{"compound": "tetragonal TlNaF4", "space_group": "#123", "method": "HSE06 hybrid DFT", "theoretical least direct gap [eV]": 4.11, "theoretical band gap with spin-orbit coupling [eV]": 3.95, "theoretical least direct gap with spin-orbit coupling [eV]": 4.05}
{"compound": "CeB2O4Cl", "space_group": "P-1", "method": "HSE06 hybrid DFT", "theoretical least direct gap [eV]": 4.61}
{"compound": "rhombohedral AgSr2N", "space_group": "#166", "method": "HSE06 hybrid DFT", "theoretical least direct gap [eV]": 0.94, "theoretical band gap with spin-orbit coupling [eV]": 0.28}
{"compound": "trigonal RbDySe2O8", "space_group": "#147", "method": "HSE06 hybrid DFT", "remark": "4f levels left out", "theoretical least direct gap [eV]": 6.16}
{"compound": "tetragonal Au2SrSe2", "space_group": "#141", "method": "r2SCAN+rVV10", "theoretical least direct gap [eV]": 1.89, "theoretical band gap with spin-orbit coupling [eV]": 1.48}
{"compound": "tetragonal EuHAt", "space_group": "#129", "method": "r2SCAN+rVV10", "theoretical least direct gap [eV]": 0.88, "theoretical band gap with spin-orbit coupling [eV]": 0.57}
{"compound": "CsLaCdO3", "space_group": "P21/m", "method": "HSE06 hybrid DFT", "theoretical least direct gap [eV]": 3.62, "theoretical band gap with spin-orbit coupling [eV]": 3.55}
{"compound": "Sr2ZnSn2OS6", "space_group": "P-421m", "method": "PBE0", "theoretical least direct gap [eV]": 3.91, "experimental value": "band gap 3.52 eV (tetragonal)"}
{"compound": "orthorhombic HfSrO3", "space_group": "#63", "method": "HSE06 hybrid DFT", "theoretical least direct gap [eV]": 5.62, "theoretical band gap with spin-orbit coupling [eV]": 5.58, "theoretical least direct gap with spin-orbit coupling [eV]": 5.59, "experimental value": "HfSrO3 (Pnma): band gap 6.1 eV (film, spectroscopic ellipsometry); HfSrO3 (cubic perovskite, Pm-3m): band gap 6.1 eV"}
{"compound": "Zn2Mn3O8", "space_group": "Pmn21", "method": "r2SCAN+U", "theoretical least direct gap [eV]": 1.87}
{"compound": "monoclinic BiZnCa", "space_group": "#12", "method": "HSE06 hybrid DFT", "theoretical least direct gap [eV]": 0.56, "theoretical band gap with spin-orbit coupling [eV]": 0.00}
{"compound": "orthorhombic AlSiO5B", "space_group": "#29", "method": "r2SCAN+rVV10", "theoretical least direct gap [eV]": 6.11}